Computed values

ThW2O8 [I4/m]
functional: r²SCAN
density ρ: 5.67 g cm⁻³
E_coh per atom: 6.87 eV atom⁻¹

PbAuI3 [C2/m, #12]
functional: r²SCAN
density ρ: 6.38 g cm⁻³
formation energy ΔEcp relative to the most competing phases: 56 meV atom⁻¹
E_coh per atom: 2.44 eV atom⁻¹

CsTl2HgCl5 [I4/mcm, #140]
functional: GGA-PBE
heat of formation: -1.15 eV atom⁻¹

wurtzite AlP [P63mc]
functional: GGA-PBE
polycrystalline shear modulus in the Voigt-Reuss-Hill approximation: 45.30 GPa
E_VRH: 114.9 GPa
c11: 149.3 GPa
c12: 56.28 GPa
c13: 41.29 GPa
c33: 168.1 GPa

Ni2FeSbO6 [R3, #146]
functional: HSE
maximum local magnetic moment: 3.99 Bohr magnetons
magnetization: 0.56 T
ferromagnetic stabilization energy relative to the lowest competing magnetic order: -37 meV per magnetic atom

1T-hafnium disulfide, (0001)-plane biaxial strain: -1%
functional: PBE+D3(BJ)
lowest Γ-point phonon frequency excluding acoustic modes (imaginary reported as negative): 153.7 cm-1
relative permittivity εr (electronic contribution, averaged over directions): 9.377
n∞ (orientational average): 3.062
measured: unstrained HfS2 (P-3m1): electronic permittivity 6.3 (in the basal plane, FTIR micro-reflectance), refractive index 2.49

ordered In0.5Al1.5O3 [P21/m, #11]
functional: r²SCAN
heat of formation: -2.89 eV atom⁻¹

Sc4C3 [R-3m, #166]
functional: PET-OMat-S+D3(BJ) (machine-learned potential)
atomic volume: 15.7 Å3/atom

ordered W0.5Mo0.5O3, 2D sheet
functional: revTPSS
theoretical Eg^dir: 2.330 eV

CuInSe2 (copper indium diselenide) [P3m1, #156]
functional: r²SCAN
net magnetic moment μ: 0.00 Bohr magnetons per atom

MgSbSe2I [C2/m, #12]
functional: r2SCAN+rVV10
theoretical bandgap: 1.60 eV

LaFeZn2 [P4/mmm]
functional: PET-OMat-S (machine-learned potential)
remark: not the ground state
lowest Γ-point phonon frequency excluding acoustic modes (imaginary reported as negative): 97.43 cm-1